CaMgO4 in P21/c
functional: DFT-PBEsol
calculated E_gap: 3.42 eV

HfTi2InN in #123
functional: DFT (r2SCAN)
calculated E_gap: 0.00 eV

La5PdSe8 in I-4
functional: hybrid DFT (HSE06)
calculated E_gap: 1.48 eV

Cs2LiRhCl6 in #164
functional: optB88-vdW
calculated E_gap: 1.64 eV

Ru2TaNbC3 in P-1
functional: hybrid DFT (HSE06)
calculated E_gap: 0.00 eV

Pd5Se4 in #14
functional: hybrid DFT (HSE06)
calculated E_gap: 0.00 eV

Ag2CuInS4 in I-4
functional: DFT (r2SCAN)
calculated E_gap: 0.00 eV

CaTe2F10 in #15
functional: hybrid DFT (HSE06)
calculated E_gap: 6.78 eV

BaAg4Zn4 in #87, (101) surface plane, slab thickness = 8.1 Å
functional: hybrid DFT (HSE06)
calculated E_gap: 0.00 eV

RbKPdAs in #40
functional: hybrid DFT (HSE06)
calculated E_gap: 0.00 eV

CdZn2O3 in Cc
functional: DD-r2SCANH with spin-orbit coupling
calculated E_gap: 2.05 eV

cubic inverse perovskite Sr3SiO
functional: hybrid DFT (HSE06)
calculated E_gap: 0.25 eV
lab value: Sr3SiO (Pnma): optical gap 0.84 eV (from a Tauc plot for a direct gap, at room temperature, by diffuse reflectance, on a pressed powder)